Calculated properties

Compound; Symmetry; Case; Theory; Remark; Result; expt.
CaF2-type nickel disilicide; -; +3% uniaxial strain along [110]; vdW-DF2; -; "density of states within about 0.2 eV of the Fermi energy 0.335 states/eV per atom; average Fermi velocity 7.119 10⁵ m/s; ΔE vs. the undeformed cell 4.040 meV atom⁻¹; uniaxial stress σ (positive in tension) 2.971 GPa"; -
CaPbSiO5; C2/c; -; HSE06; -; "calculated smallest direct gap 3.53 eV; calculated band gap with SOC 3.34 eV; calculated lowest direct energy gap with spin–orbit effects 3.55 eV"; -
BaNi2Si; #59; -; SevenNet-l3i5 (machine-learned potential); -; volume per atom 20 Å^3/atom; -
Zr2TaRu5Si2; P4/mbm; -; r2SCAN; -; "optical reflectivity R at 450 nm 54 %; optical reflectivity R at 550 nm 52 %; optical reflectivity R at 633 nm 52 %; optical reflectivity R at 650 nm 52 %"; -
RbKS5; #8; -; PBEsol; -; electron band mass 0.95 m_e; -
Fe7Ga; #139; -; r2SCAN+DMFT at 600 K with a fixed double counting, paramagnetic; -; "energy gap from paramagnetic DMFT 0.0 eV; maximum DMFT instantaneous local moment √⟨m_z²⟩ 2.60 μB; maximum persistent local magnetic moment along one axis in the paramagnetic state (DMFT) 2.30 μB"; -
AgCrMo2O8; #164; -; HSE06; -; largest sphere-integrated Cr moment magnitude 2.40 μB; -
C12H11NO7; #2; -; HSE06; -; calculated energy band gap 3.6 eV; -
Mg3Ni4Sn2; P-3m1; -; r2SCAN; -; "CIE 1976 lightness 74; a* 0.00; CIELAB yellow-blue coordinate b* 2; metric chroma C*ab 2"; -
TaMnSi; #189; -; r2SCAN; -; enthalpy of formation -0.6 eV atom⁻¹; -
InGa3As4; #215; -; PET-OMat-S+D3(BJ) (machine-learned potential); -; enthalpy of formation -0.2 eV atom⁻¹; -
IrPdZnGa; #216; -; PBEsol; without LO-TO splitting; highest-frequency Γ mode without LO–TO splitting 201 cm⁻¹; -
Tl2Hg3S4; #15; (001) facet, top layer Tl, then S, from the bulk band edges; r2SCAN+rVV10; -; surface EA 3.5 eV; -
MgMn2C; P63/mmc; -; r2SCAN; -; "imaginary part of the dielectric constant due to interband transitions at 0.5 eV 50; imaginary part of the dielectric constant due to interband transitions at 0.75 eV 36; imaginary part of the dielectric constant due to interband transitions at 1 eV 42; imaginary part of the dielectric constant due to interband transitions at 1.25 eV 27; imaginary part of the dielectric constant due to interband transitions at 1.5 eV 23; imaginary part of the dielectric constant due to interband transitions at 2 eV 17"; -
non-crystalline O60Sr20Ti20; -; N(O) center; HSE06; "this method failed its lab check; a learned potential made the glass"; "standard deviation of the thermodynamic transition level ε(+1/0) with respect to the VBM, over sites 0.36 eV; standard deviation of the thermodynamic transition level ε(0/-1) with respect to the VBM, over sites 0.37 eV; standard deviation of the thermodynamic transition level ε(+1/-1) with respect to the VBM, over sites 0.35 eV"; -
RbGaPaCl6; #163; -; r2SCAN+rVV10; -; net magnetization 0.1 μ_B/atom; -
CuIn8; #139; -; r2SCAN; -; "optical reflectivity R at 450 nm 89 %; optical reflectivity R at 550 nm 90 %; optical reflectivity R at 633 nm 90 %; optical reflectivity R at 650 nm 90 %"; -
ScPSe3; P21/m; -; PET-OMAD-S+D3(BJ) (machine-learned potential); -; lowest optical phonon frequency at Γ (imaginary shown as negative) 51.36 cm⁻¹; -
tantalum(V) oxide; #51; electrons as charge carriers; r2SCAN+SOC; -; "largest ratio of power factor to scattering time at 300 K 7.8 ×10¹⁰ W/(m K² s); largest ratio of power factor to scattering time at 600 K 24 ×10¹⁰ W/(m K² s); largest ratio of power factor to scattering time at 900 K 44 ×10¹⁰ W/(m K² s)"; -
Ca2Ga3Si; #25; -; r2SCAN; -; ρ × λ (worst axis) 31.7 ×10⁻¹⁶ Ω m²; -
TaCoNiPt; Pmmm; -; r2SCAN; -; "elastic constant C11 335 GPa; elastic constant C12 179 GPa; elastic constant C13 181 GPa; elastic constant C22 344 GPa; elastic constant C23 185 GPa; elastic constant C33 415 GPa"; -
CoRhF6; #148; (11-20) facet, 7.4 Å film; r2SCAN+rVV10; -; surface IP 7.7 eV; -
C16H6N4O4; #4; -; r2SCAN+D3(BJ); -; volume per atom 11 Å^3/atom; volume = 10.83 Å³/atom (100 K, diffraction)
PO2F; P212121; -; r2SCAN and r2SCAN+rVV10; signs depend on the cell's orientation; "clamped-ion electro-optic coefficient r41 0.05 pm/V; clamped-ion electro-optic coefficient r63 0.05 pm/V; clamped-ion electro-optic coefficient r52 0.05 pm/V"; -